{"formula": "Ba2YRuO6 (Fm-3m, Z = 4, 297.5 K, neutron powder diffraction)", "source": "lab-measured", "cell volume V [Å³]": 579.2}
{"formula": "Sc7I12C (R3, hexagonal axes, 60 atoms per cell, single crystal, X-ray diffraction)", "source": "lab-measured", "cell volume V [Å³]": 1847}
{"formula": "Ca3Cr2Si3O12 (garnet, Ia-3d, Z = 8)", "source": "lab-measured", "cell volume V [Å³]": 1723}
{"formula": "MnNd3AlS7 (P63, Z = 2)", "source": "lab-measured", "cell volume V [Å³]": 517.6}
{"formula": "Na6Sn2S7 (C2/c, 60 atoms per cell, diffraction)", "source": "lab-measured", "cell volume V [Å³]": 1483}
{"formula": "ZrSbCo (MgAgAs type (half-Heusler), F-43m, 12 atoms per cell)", "source": "lab-measured", "cell volume V [Å³]": 223.4}
{"formula": "ReHC4O4 (P31, 90 atoms per cell, diffraction)", "source": "lab-measured", "cell volume V [Å³]": 1359}
{"formula": "GeTe (R3m, hexagonal axes, 6 atoms per cell, powder XRD)", "source": "lab-measured", "cell volume V [Å³]": 160}
{"formula": "FeTiO3 (ilmenite, R-3, hexagonal axes, 30 atoms per cell)", "source": "lab-measured", "cell volume V [Å³]": 314.7}
{"formula": "ZrSiSe (P4/nmm, Z = 2, diffraction)", "source": "lab-measured", "cell volume V [Å³]": 109.8}
{"formula": "Mg3Al2(SiO4)3 (garnet, Ia-3d, Z = 8, synthetic, anhydrous)", "source": "lab-measured", "cell volume V [Å³]": 1503}
{"formula": "V3Sn (Pm-3n, Z = 2, powder)", "source": "lab-measured", "cell volume V [Å³]": 120.6}
{"formula": "NdTe2Se (Cmcm, Z = 4, diffraction)", "source": "lab-measured", "cell volume V [Å³]": 452.9}
{"formula": "P3H18OsC6S6O6 (C2/c, 160 atoms per cell, 298 K, diffraction)", "source": "lab-measured", "cell volume V [Å³]": 2044}
{"formula": "Li3Hg (cubic, Fm-3m, 16 atoms per cell, cell of 16 atoms)", "source": "lab-measured", "cell volume V [Å³]": 280.8}
{"formula": "C (hexagonal graphite, P63/mmc, 4 atoms per cell, x-ray diffraction)", "source": "lab-measured", "cell volume V [Å³]": 35.26}